At the r2SCAN level, Al1 Ti3 (#194) (600 K) shows a frequency below which phonons contribute 50% of κ$_L$ of 126 cm-1 and a frequency below which phonons contribute 90% of κ$_L$ of 234 cm-1.

At the HSE06 level, Ba3 Mg1 O9 Ta2 (#194) shows a computed direct band gap of 5.18 eV, a crystal density of 7.31 g/cm^3 and an E$_{compound}$ − E$_{competing}$ phases of 26 meV per atom. In the lab, Ba3 Mg1 O9 Ta2 (1:2 ordered hexagonal perovskite, P-3m1) shows a density of 7.636 g/cm³ (theoretical density from lattice parameters).

At the PBEsol level, Cl6 I1 Na1 (#148) shows an elastic modulus C$_{33}$ of 22.54 GPa, an elastic modulus C$_{44}$ of 6.26 GPa, a VRH Poisson's ratio of 0.298, an aggregate compressional wave velocity V$_P$ of 2.642 km/s, a speed of sound (shear waves, polycrystal) of 1.418 km/s and a Debye temperature from elastic wave velocities of 156.3 K.

At the r2SCAN level, F36 Nb1 Y11 (#1) shows a V/N of 11.4 Å³/atom.

At the DD-r2SCANH level, C$_6$H$_{10}$O$_3$ (#145) shows a computed E$_{gap}$ of 9.00 eV.

At the r2SCAN level, LaTiC (Pmmn) shows a density of states within about 0.2 eV of the Fermi energy of 0.997 states/eV per atom and a ρ × λ (directional average) of 15.61 10⁻¹⁶ Ω m².

At the r2SCAN level, Co1 K3 O2 (#62) shows a Néel transition temperature of 5.4 K, a molecular-field ordering temperature of 11 K, a Curie–Weiss temperature of -13 K, a magnon band width of 2.7 meV, a spin-wave velocity along the fastest direction of 1.3 km/s and a min. magnon speed of 0.69 km/s.

According to r2SCAN, Zr4CoPd (P4/mcc) has a reflectivity (450 nm) of 53 %, a reflectivity (550 nm) of 58 %, a reflectivity (633 nm) of 62 % and a reflectivity (650 nm) of 63 %.

At the HSE06 level, Mn2STe (I-42d) (remark: not the ground state) shows a max. atomic spin moment m$_s$ of 4.568 Bohr magnetons.

At the r2SCAN+rVV10 level, C$_{17}$H$_{18}$N$_2$O (#4) shows a conduction-band density-of-states effective mass of 6.9 m₀, an effective density of states in the conduction band at 300 K of 4.5e+20 per cm³, a splitting between the lowest and second-lowest conduction bands of 0.00 eV, a hole effective mass m$_p$* of 14 m₀, a hole DOS effective mass of 11 m₀ and an effective valence band density of states (300 K) of 9e+20 per cm³.

At the r2SCAN+U level, O12 Ti1 V7 (#1) shows a C11 of 324 GPa, a C12 of 168 GPa, a C13 of 144 GPa, a C22 of 362 GPa, a C23 of 144 GPa and a C33 of 356 GPa.

According to r2SCAN+rVV10+SOC, Ba2 Ca1 O6 W1 (#225) has a computed min. direct gap of 3.304 eV. As measured, Ba2 Ca1 O6 W1 (I4/m) has an optical gap of 3.6 eV (at room temperature, from the onset of optical absorption).

According to r2SCAN, Au1 O6 Se2 Sr1 (#15) has an energy separation to the next valence band of the same spin of 0.00 eV.

At the PBEsol level, stannite Cu2CdSnSe4 (I-42m) (remark: doubtful) shows an orientation-averaged phonon thermal conductivity at 300 K of 4.935 W m-1 K-1, a basal-plane (⊥ c) lattice thermal conductivity at T = 300 K of 5.189 W m-1 K-1, a κ$_L$ along the c axis at 300 K of 4.427 W m-1 K-1 and a mean phonon thermal conductivity κ$_{ph}$ at 300 K, excluding phonon-isotope scattering of 4.988 W m-1 K-1. In the lab, it shows a thermal conductivity of 1.01 W/(m K) (stannite, 298 K) and a thermal conductivity of 2.9 W/(m K) (polycrystal, 295 K, laser flash).

According to HSE06 + spin-orbit coupling, the In$_x$Ga$_{1-x}$As (x = 0.125)/MgS interface (substrate: GaAs(110)) has a valence band offset (In$_{0.125}$Ga$_{0.875}$As relative to MgS) of 2.73 eV, a computed bandgap of In$_{0.125}$Ga$_{0.875}$As of 1.11 eV and a computed bandgap of MgS of 4.53 eV.

According to r2SCAN, Ca3 P2 Rh2 (#57) has a Ca 3d partial density of states at the Fermi level per eV per Ca atom of 0.14, a Rh 4d partial density of states at the Fermi level per eV per Rh atom of 0.22 and a P 3p partial density of states at the Fermi level per eV per P atom of 0.16.